{"compound": "BeCN2", "space_group": "Cm", "method": "HSE", "ΔE_f [eV per atom]": -0.45}
{"compound": "strontium calcium yttrium oxide (SrCaY2O5)", "space_group": "Cmcm", "method": "r²SCAN", "V/N [A^3/atom]": 14.8}
{"compound": "Hf2ReAg", "space_group": "P4/mmm", "method": "r²SCAN", "ΔE_f [eV per atom]": -0.25}
{"compound": "BHF2", "space_group": "P41212", "method": "r²SCAN+D4", "calculated density [g/cm³]": 1.65, "decomposition energy ΔE_d (compound minus competing phases) [meV atom⁻¹]": 51}
{"compound": "LiOH", "space_group": "P4/nmm", "system": "2D form, 4 layers", "method": "LDA", "energy of cleavage [J m⁻²]": 0.35}
{"compound": "potassium gold oxide (KAuO)", "space_group": "Cmcm", "method": "r²SCAN+rVV10", "calculated density [g/cm³]": 6.78, "cohesive energy [eV per atom]": 3.40}
{"compound": "Th2Ni17 intermetallic", "space_group": "R-3m", "method": "r²SCAN", "maximum magnetic moment on an individual atom [μB]": 0.59, "magnetization [T]": 0.35, "magnitude of the spin polarisation P at the Fermi energy [%]": 67, "lowest energy among non-FM spin configurations, referenced to FM [meV per magnetic atom]": 24}
{"compound": "rubidium palladium carbide (Rb2PdC2)", "space_group": "P-3m1", "system": "on the lattice of K2PdC2", "method": "GGA-PBEsol", "lowest Γ-point phonon frequency excluding acoustic modes (imaginary reported as negative) [1/cm]": 44.73, "mean clamped-ion dielectric constant": 5.437, "zero-frequency electronic refractive index (directional average)": 2.332}
{"compound": "Te6Br2Cl2", "space_group": "P-1", "method": "r²SCAN+D4", "V/N [A^3/atom]": 35.4}
{"compound": "rubidium molybdenum bromide (Rb3Mo2Br9)", "space_group": "R3m", "method": "r²SCAN+rVV10", "calculated band gap [eV]": 2.22}
{"compound": "LiAl2B6", "space_group": "P6/mmm", "method": "GGA-PBE", "V/N [A^3/atom]": 8.4}
{"compound": "Gd2Re2Ni15 intermetallic", "space_group": "R-3m", "method": "r²SCAN", "calculated density [g/cm³]": 10.79, "decomposition energy ΔE_d (compound minus competing phases) [meV atom⁻¹]": 49, "cohesive energy [eV per atom]": 5.03, "density of states at the Fermi energy [per eV per atom]": 1.00}
{"compound": "RuCoSi2", "space_group": "P4/mmm", "method": "GGA-PBEsol", "V/N [A^3/atom]": 11.4}
{"compound": "beryllium indium fluoride (BeInF3)", "space_group": "Pbca", "method": "r²SCAN+rVV10", "magnetic moment [μ_B/atom]": 0.00}
{"compound": "spinel NiCo2S4", "method": "r²SCAN", "calculated density [g/cm³]": 5.04, "decomposition energy ΔE_d (compound minus competing phases) [meV atom⁻¹]": -2, "cohesive energy [eV per atom]": 4.24, "density of states at the Fermi energy [per eV per atom]": 0.42}
{"compound": "barium bromide (BaBr2)", "space_group": "Pca2_1", "method": "r²SCAN", "calculated density [g/cm³]": 4.17, "decomposition energy ΔE_d (compound minus competing phases) [meV atom⁻¹]": 32, "cohesive energy [eV per atom]": 4.08, "measured": "BaBr2 (C23, Pnma): density = 4.781 g/cm³; BaBr2 (Pnma): cohesive energy = 4.04 eV per atom (heats of formation)"}
{"compound": "potassium tin bismuth arsenide (K2Sn2BiAs)", "space_group": "Pmc2_1", "method": "HSE06 with spin-orbit coupling", "HSE06+SOC band gap [eV]": 0.25, "valence-band-edge spin splitting calculated with HSE06 [meV]": 156, "HSE06 share of the spin texture along one axis near the VBM [%]": 100, "spin splitting at the bottom of the conduction band with the HSE06 hybrid functional [meV]": 76}
{"compound": "Nb2MoAu intermetallic", "space_group": "Ama2", "method": "r²SCAN", "calculated density [g/cm³]": 11.63, "cohesive energy [eV per atom]": 5.51, "density of states at the Fermi energy [per eV per atom]": 1.31}
{"compound": "sodium ruthenium phosphide (Na3Ru4P4)", "space_group": "I4/mmm", "method": "r²SCAN", "calculated density [g/cm³]": 5.46, "cohesive energy [eV per atom]": 4.51, "density of states at the Fermi energy [per eV per atom]": 0.26}
{"compound": "potassium magnesium chloride (KMgCl3)", "space_group": "P4/mbm", "method": "HSE", "calculated direct band gap [eV]": 6.31}
{"compound": "NdTaO4", "space_group": "P2/c", "method": "r²SCAN", "calculated density [g/cm³]": 8.13, "decomposition energy ΔE_d (compound minus competing phases) [meV atom⁻¹]": -67}
{"compound": "P2-NaCoO2", "space_group": "P6_3/mmc", "system": "temperature: 300", "method": "Boltzmann equation in PET-MAD (on a structure that the potential relaxed and DFT didn't)", "cutoff MFP giving half of the total lattice thermal conductivity at room temperature by the BTE with a machine-learned force field [nm]": 42.4}
{"compound": "fluorite-type AuIn2", "method": "RPBE+D3", "V/N [A^3/atom]": 24.6, "measured": "volume = 22.91 Å³/atom (diffraction)"}
{"compound": "Ga3As2SCl", "space_group": "Pmn2_1", "method": "vdW-DF3-opt2", "magnetic moment [μ_B/atom]": 0.00}
{"compound": "rock-salt AgCl", "method": "GGA-PBEsol", "lattice parameter a [Å]": 5.445, "calculated density [g/cm³]": 5.898, "mean distance to the closest neighbouring atom [Å]": 2.722, "average bond length from Cl to its 6 closest atoms [Å]": 2.722, "measured": "a = 5.549 Å (chlorargyrite), density = 5.56 g/cm³ (face centered cubic)"}
{"compound": "cobalt chloride (CoCl2)", "space_group": "Fd-3m", "method": "r²SCAN+rVV10", "calculated density [g/cm³]": 3.52, "decomposition energy ΔE_d (compound minus competing phases) [meV atom⁻¹]": 16, "cohesive energy [eV per atom]": 3.60, "measured": "CoCl2 (R-3m): cohesive energy = 3.42 eV per atom (heats of formation); CoCl2 (hexagonal, R-3m): density = 3.36 g/cm³ (298 K)"}
{"compound": "yttrium gallium nitride (YGaN2)", "space_group": "P-4m2", "system": "at 2.5 GPa", "method": "GW (G₀W₀@LDA)", "calculated minimum direct band gap [eV]": 2.708}
{"compound": "Al24Ga12N36 containing calcium as an impurity", "method": "VASP (HSE06 on PBE+U geometries)", "defect level position above E_v [eV]": 1.085, "log10 of the hole-capture rate coefficient [cm³/s]": -7.81, "photoluminescence energy [eV]": 3.04, "radiative capture coefficient C_n [10⁻¹³ cm³/s]": 0.159}
{"compound": "ZrTa2C3", "space_group": "P-3m1", "method": "r²SCAN", "electron-phonon resistivity at 300 K [μΩ cm]": 20.9}
{"compound": "cesium cobalt sulfide (CsCoS2)", "space_group": "C2/c", "method": "r²SCAN", "maximum magnetic moment on an individual atom [μB]": 2.26, "magnetization [T]": 0.06, "magnitude of the spin polarisation P at the Fermi energy [%]": 1, "lowest energy among non-FM spin configurations, referenced to FM [meV per magnetic atom]": -63}
{"compound": "lanthanum platinum phosphide (LaPt3P)", "space_group": "P4/nmm", "method": "r²SCAN", "ΔE_f [eV per atom]": -1.15}
{"compound": "KBiS2", "space_group": "C2/c", "method": "r²SCAN+rVV10", "ΔE_f [eV per atom]": -0.90}